Crystal	Symmetry	Case	Functional	Calculated Eg [eV]	experiment
BaPb₂Sb₂	R3̄m	-	r2SCAN+rVV10	0.00	-
Na₂SnS₃	C2/m	-	DFT-HSE06	2.60	-
Na4H3I	Pm-3m	-	HSE06@PBE	3.87	-
KLiPdSb₂	Cmcm	-	DFT-HSE06	0.58	-
Na₇O₂Cl₃	I4/mmm	-	DD-r2SCANH	5.73	-
Cu₂B₆S₃	I4₁22	-	r2SCANh	2.28	-
CaPdH2	P4/mmm	-	DFT-r2SCAN	0.00	-
CuPS	C2/c	-	HSEsol	1.41	-
In₃O₃(BO₃)	R3	-	DFT-HSE06	2.53	-
AgSb	P3m1	-	DFT-r2SCAN	0.00	-
HfTaNb₄	Pm	-	DFT-r2SCAN	0.00	-
CsCu₄Se₃	P4/mmm	-	DFT-r2SCAN	0.00	-
fluorite-type SrCl₂	-	-	DFT (LDA)	4.98	band gap 7.5 eV (Cl K and L2)
PdPS	C2/c	-	DFT-HSE06	1.93	PdPS (Pbcn): band gap 1.4 eV (single crystal, 300 to 450 K, thermal gap, twice the activation energy, resistivity vs temperature)
GaAlN₂	P3m1	-	HSEsol	4.07	-
Ruddlesden-Popper Sr2TiO4	I4/mmm	-2% biaxial strain in the (001) plane	GW (G₀W₀@PBE)	4.01	unstrained Sr2TiO4 (I4/mmm): band gap 3.5 eV (powder, UV-Vis against BaSO4)
SrGaGeH	P3m1	-	GW (G₀W₀@PBE)	0.87	-
Ge₉As₂Te₉	R3m	-	r2SCAN+rVV10	0.00	-
NaSnAs	P6₃mc	-	G0W0 with spin-orbit coupling	1.19	band gap 0.65 eV (powder, diffuse reflectance)
BaBeSiO₄	P31c	-	DFT-HSE06	6.36	-
K₂NaAlH₅	Amm2	-	GW (G₀W₀@r2SCAN)	1.77	-
CsMo₃S₆	P6̄2m	-	DFT-HSE06	0.00	-
KBiO₂	C2/c	-	DFT-HSE06	2.59	-
Li2HfAs2	P-3m1	-	HSE06 with spin-orbit coupling	0.00	-
LuN2	Fm-3m	-	DFT-PBEsol	0.00	-
Rb₂TaNbO₆	R3m	-	DFT-HSE06	3.91	-
MgPdCl₅	P1̄	-	DFT-HSE06	0.67	-
alpha-CuGaO₂	-	-1% biaxial strain in the (0001) plane	DFT (LDA)	1.19	unstrained CuGaO2 (R-3m): band gap 2.55 eV (powder, optical absorption)
β-GaO(OH)	-	-	optB86b-vdW	3.21	GaO(OH) (Pnma): band gap 5.27 eV (film)
NaCoGeO4	P2/m	no spin	DFT-r2SCAN	2.10	-
CsCaBi	P4/nmm	-	HSE06 with spin-orbit coupling	1.28	-
CuGaS₂	P4̄2c	-	DFT-r2SCAN	1.03	CuGaS2 (chalcopyrite, I-42d): band gap 2.5 eV